Computed values

At the SCAN level, Al2NiRh (P4/mmm) shows an electronic density of states near the Fermi level (within about 0.2 eV) of 0.398 states/eV per atom and an average band velocity magnitude at EF of 4.973 10⁵ m/s.
In experiments on AlCaLiF6 (P-31c), the volume is 11.57 Å³/atom (diffraction). At the hybrid DFT (HSE06) level, AlCaLiF6 (LiCAF) shows a V/N of 11.7 Å^3/atom.
At the r2SCAN, of the electrons alone level, BeCu2I4 (I-42m) shows a linear birefringence of 0.001 and an index of refraction of 2.219.
At the PBE+D3 level, SnCdSb2 (R3m) shows an electronic density of states near the Fermi level (within about 0.4 eV) of 0.235 states/eV per atom.
According to PBE+D3(BJ), B2PSb (R3m) has a theoretical energy band gap of 0.39 eV.
Experiment gives MnZn3 (Pm-3m) a volume of 14.38 Å³/atom (diffraction). According to DFT (r2SCAN), MnZn3 (P63/mmc) has a V/N of 13.9 Å^3/atom.
According to DFT (PBE), NaHF2 (R-3m) has a shear modulus (VRH average) of 10.94 GPa, a Young's modulus E in the Hill approximation of 29.40 GPa, an elastic tensor component C11 of 42.09 GPa, an elastic tensor component C12 of 16.39 GPa and an elastic tensor component C13 of 24.66 GPa.
At the DFT (r2SCAN) level, Ta2SnZnO8 (P2) shows a largest principal effective mass of holes of 5.27 m₀, a vertical energy spacing from the valence band edge to the next band below of 0.25 eV, a smallest vertical gap to the next band up among states near the conduction band edge of 0.84 eV and a smallest energy separation to the next band among states near the valence band maximum of 0.09 eV.